Q: What does r²SCAN give for cubic CdIn<sub>2</sub> (space group Fm-3m, No. 225)?
A: The bulk modulus is 41 GPa.

Task: estimate the optB88-vdW result for cubic CoNiAl<sub>2</sub> (space group Fm-3m, No. 225).
Answer: bulk modulus 164 GPa

Q: What does r²SCAN give for trigonal Hf<sub>3</sub>WAl<sub>2</sub>C<sub>2</sub> (space group P3m1, No. 156)?
A: The bulk modulus is 162 GPa.

Task: estimate the PET-OMAD-S (machine-learned potential) result for cubic In<sub>3</sub>GaSb<sub>4</sub> (space group P-43m, No. 215).
Answer: bulk modulus 42 GPa

When GaF3 (R-3c) is measured, the bulk modulus is 28 GPa (powder, angle-dispersive X-ray diffraction up to 10 GPa).
Q: What does PET-OMAD-S (machine-learned potential) give for α-GaF<sub>3</sub>?
A: The bulk modulus is 37 GPa.

Q: What does r²SCAN give for orthorhombic VFeBC (space group Cmcm, No. 63)?
A: The bulk modulus is 285 GPa.

Q: What does PBEsol give for vacancy-ordered double perovskite Rb2PtCl6 (same cell size and shape as Cs2PtCl6)?
A: The bulk modulus is 7 GPa.

Q: What does r²SCAN give for monoclinic LiNi<sub>2</sub>AlO<sub>6</sub> (space group C2/m, No. 12)?
A: The bulk modulus is 83 GPa.

Measurements on GaAs (F-43m) find a bulk modulus of 77 GPa (zincblende).
Task: estimate the PBEsol result for GaAs.
Answer: bulk modulus 69 GPa

Q: What does PBEsol give for trigonal ScInN<sub>2</sub> (space group P3m1, No. 156)?
A: The bulk modulus is 139 GPa.

In the lab, Li3P (hexagonal Na3As-type, P63/mmc) shows a bulk modulus of 30 GPa (powder, 300 K, XRD pressure-volume data).
Task: estimate the PBEsol result for hexagonal Li<sub>3</sub>P ((11-20) biaxial strain, ε = -1%).
Answer: bulk modulus 44 GPa

Task: estimate the PBEsol result for trigonal HfMoN (space group P3m1, No. 156).
Answer: bulk modulus 240 GPa

Task: estimate the r²SCAN result for monoclinic VO<sub>2</sub>F (space group Cc, No. 9).
Answer: bulk modulus 32 GPa

Task: estimate the PBEsol result for rhombohedral ZnSiN<sub>2</sub> (space group R3m, No. 160) ((11-20) biaxial strain, ε = +3%).
Answer: bulk modulus 142 GPa

In experiments on unstrained CaSe (Fm-3m), the bulk modulus is 51 GPa.
Task: estimate the PBEsol result for rock-salt CaSe (space group Fm-3m) (+0.75% uniaxial strain along [001]).
Answer: bulk modulus 51 GPa

Q: What does r2SCAN+rVV10 give for cubic Os<sub>2</sub>ZrSi (space group Fm-3m, No. 225)?
A: The bulk modulus is 268 GPa.

In experiments on NaCl (Fm-3m), the bulk modulus is 24.9 GPa (295 K, Voigt-Reuss-Hill average of measured elastic constants).
Task: estimate the PBEsol result for NaCl.
Answer: bulk modulus 27 GPa

Q: What does PBEsol give for rhombohedral Ti<sub>2</sub>AlB<sub>6</sub> (space group R-3m, No. 166)?
A: The bulk modulus is 242 GPa.

Task: estimate the PBEsol result for CaPb3Te4 (space group Pm-3m).
Answer: bulk modulus 44 GPa

Q: What does r²SCAN give for cubic ZnIn<sub>2</sub> (space group Fm-3m, No. 225)?
A: The bulk modulus is 50 GPa.

Q: What does PBEsol give for trigonal B<sub>3</sub>AlP<sub>4</sub> (space group P3m1, No. 156)?
A: The bulk modulus is 127 GPa.

Task: estimate the PBEsol result for tetragonal BaAl<sub>2</sub>Si<sub>2</sub> (space group I4/mmm, No. 139).
Answer: bulk modulus 50 GPa

Q: What does PBEsol give for tetragonal GaAlP<sub>2</sub> (space group P-4m2, No. 115)?
A: The bulk modulus is 86 GPa.

Task: estimate the PBEsol result for cubic Cs<sub>3</sub>NaF<sub>4</sub> (space group Pm-3m, No. 221).
Answer: bulk modulus 28 GPa

Task: estimate the PBEsol result for tetragonal CSi<sub>3</sub> (space group P-4m2, No. 115).
Answer: bulk modulus 128 GPa

Q: What does PBEsol give for antiperovskite Sr<sub>3</sub>NSb (space group Pm-3m, No. 221)?
A: The bulk modulus is 51 GPa.

Task: estimate the r2SCAN+rVV10 result for tetragonal Li<sub>2</sub>BaSnS<sub>4</sub> (space group I-42m, No. 121).
Answer: bulk modulus 42 GPa

Measurements on Ga2Se3 (Cc) find a bulk modulus of 51 GPa (powder, high-pressure X-ray diffraction).
Task: estimate the PBEsol result for rhombohedral Ga<sub>2</sub>Se<sub>3</sub> (space group R-3c, No. 167).
Answer: bulk modulus 74 GPa

When Cd3As2 (tetragonal phase I, I41/acd) is measured, the bulk modulus is 54 GPa (300 K, high-pressure powder XRD).
Q: What does r2SCAN+rVV10 give for cubic Cd<sub>3</sub>As<sub>2</sub> (space group Pn-3m, No. 224)?
A: The bulk modulus is 57 GPa.

Q: What does PBEsol give for trigonal AlBN<sub>2</sub> (space group P3m1, No. 156) ((10-10) biaxial strain, ε = -1.2%)?
A: The bulk modulus is 266 GPa.

Task: estimate the PBEsol result for monoclinic Cd<sub>4</sub>SeS<sub>3</sub> (space group Cm, No. 8).
Answer: bulk modulus 59 GPa

In experiments on SrF2 (Fm-3m), the bulk modulus is 71.3 GPa.
Task: estimate the r2SCAN+rVV10 result for fluorite-type SrF<sub>2</sub>.
Answer: bulk modulus 78 GPa